copper cadmium vanadium oxide (CuCdVO4) (space group #63) was studied in r²SCAN, where its mean atomic volume equals 12.5 Å3/atom. In experiments on it, the volume is 12.72 Å³/atom (diffraction).
Within r2SCAN+rVV10, La3P2Te (space group #71) is found to have a mean atomic volume of 29.6 Å3/atom.
HfP2Se6 (space group #43) was studied in r2SCAN+rVV10, where its mean atomic volume equals 29.0 Å3/atom.
Y2BeC2 (space group I4/mmm) was studied in r2SCAN+rVV10, where its mean atomic volume equals 15.3 Å3/atom.